Computed values

Compound  Symmetry  Case  Theory  Result  measured
orthorhombic Pt4Ti2HfSb4  Aem2, #39  -  r2SCAN  V/N 22 Å^3/atom  -
BaLa2ZnS5  I4/mcm  F on S's site, site 4c at 0 0 0, in the growth that favours it most  r2SCAN with HSE06 band edges  formation energy ΔEf with the Fermi level at the center of the bandgap 0.13 eV  -
MgAg2SiTe3S  P1  -  PBEsol  K0 46 GPa  -
monoclinic Bi2Se3O9  P2_1/c, #14  Sn(Bi) center, Wyckoff 4e, x = 0.33, y = 0.13, z = 0.69  r2SCAN with HSE06 band edges  zero-phonon line for electron capture in charge state 0 2.74 eV; structural relaxation energy after a defect of charge 0 captures an electron 1.39 eV; average vibrational quantum for electron capture by a centre of charge 0 49 meV; lower-bound Huang-Rhys factor for capture of an electron by the defect with charge 0 28.0; classical barrier for electron capture by multiphonon emission at a center of charge 0 0.33 eV; emission maximum assuming radiative electron capture by a center of charge 0 1.35 eV  -
rhombohedral Ir2Ba3O9  R-3c, #167  (11-26) facet  r2SCAN  surface energy per unit area 0.7 J/m2  -
MgHfIrCu  F-43m  -  r2SCAN  average QTAIM charge of Mg 1.60 e; average QTAIM charge of Hf 1.65 e; average QTAIM charge of Ir -2.48 e; average QTAIM charge of Cu -0.77 e  -
monoclinic Al2GaN3  Cm, #8  -  DD-r2SCANH with spin-orbit coupling  calculated VBM–CBM gap 5.6 eV  Al2GaN3 (alloy, P63mc): band gap 4.87 eV (film, optical transmittance and reflectance)
BaLaGaO4  P212121  holes  r2SCAN with spin–orbit coupling  peak relaxation-time-normalized power factor at 300 K 11 ×10¹⁰ W/(m K² s); peak relaxation-time-normalized power factor at 600 K 17 ×10¹⁰ W/(m K² s); peak relaxation-time-normalized power factor at 900 K 19 ×10¹⁰ W/(m K² s)  -
monoclinic Au5Pt2La4  P2/m, #10  -  r2SCAN  average QTAIM charge of La 1.64 e; average QTAIM charge of Pt -1.16 e; average QTAIM charge of Au -0.85 e  -
monoclinic FeSrF4  C2/c, #15  -  r2SCAN+U  E_form -3.4 eV/atom  -
In5As3Se3  Pmm2  -  r2SCAN and r2SCAN+rVV10  εs 13  -
orthorhombic Au2Rb2TeSe  Amm2, #38  -  HSE06  calculated minimum direct band gap 2.84 eV; calculated band gap with SOC 2.41 eV; calculated direct band gap with SOC 2.73 eV  -
orthorhombic MgCaSrAsP  Cmc2_1, #36  -  r2SCAN  powder d_eff 6.65 pm/V; largest nonlinear optical coefficient d with fundamental and second harmonic polarised in the same direction 9.68 pm/V; Miller δ 0.026 pm/V  -
awaruite (Ni3Fe)  -  -  r2SCAN+rVV10  E_form -0.1 eV/atom  -
Bi5Rh2O12  C2/m  -  r2SCAN  absorption cross section per unit volume of a small sphere in water from 400 to 700 nm 5.8 μm²/μm³; absorption cross section per unit volume of a small sphere in water from 700 to 1350 nm 12 μm²/μm³  -
monoclinic TaBiBa2O6  -  electron carriers  r2SCAN with spin–orbit coupling  300 K Seebeck coefficient when doped to 1e+18 carriers per cubic centimeter -419 uV/K; 300 K Seebeck coefficient when doped to 1e+19 carriers per cubic centimeter -231 uV/K; 300 K Seebeck coefficient when doped to 1e+20 carriers per cubic centimeter -115 uV/K; 300 K Seebeck coefficient when doped to 1e+21 carriers per cubic centimeter -50 uV/K  -
cubic CoCr2  Fd-3m, #227  -1.5% biaxial strain parallel to (111)  PBEsol  lowest zone-center optical phonon frequency (negative if imaginary) 137.4 cm-1  -
cubic Tl3Nd  Pm-3m, #221  -  r2SCAN  K0 53 GPa  -
La2NiPtC  P4/mmm  -  r2SCAN  V/N 20 Å^3/atom  -
Zr3Ga4  Cmcm  -  r2SCAN  interband ε2 at 0.5 eV 57; interband ε2 at 0.75 eV 28; interband ε2 at 1 eV 21; interband ε2 at 1.25 eV 20; interband ε2 at 1.5 eV 19; interband ε2 at 2 eV 20  -
rhombohedral GeBiTe3  R-3, #148  -  HSE06+D3(BJ)  V/N 31 Å^3/atom  -
monoclinic MnKGeF5  C2/c, #15  -  r2SCAN+U shifted to the HSE06 gap  long-wavelength index of refraction 1.55; ion-clamped dielectric constant 2.39; optical constant n at 589 nm 1.57; birefringence Δn at long wavelengths 0.024; birefringence value (Δn) at λ = 589 nm 0.029; Abbe no. 33  -
orthorhombic Y2BaS4  Pnma, #62  mobile holes (h⁺)  HSE06 with spin–orbit coupling  peak relaxation-time-normalized power factor at 300 K 4.8 ×10¹⁰ W/(m K² s); peak relaxation-time-normalized power factor at 600 K 13 ×10¹⁰ W/(m K² s); peak relaxation-time-normalized power factor at 900 K 21 ×10¹⁰ W/(m K² s)  -
tetragonal InCu2BSe4  I-4, #82  Se(In) center, optimal growth conditions for forming the defect  r2SCAN with HSE06 band edges  E_form at the VBM (q = +1) 0.95 eV; E_form at the VBM (q = 0) 1.43 eV; E_form at the VBM (q = -1) 2.35 eV; E_form at the VBM (q = -2) 3.69 eV; E_form at the VBM (q = -3) 5.46 eV  -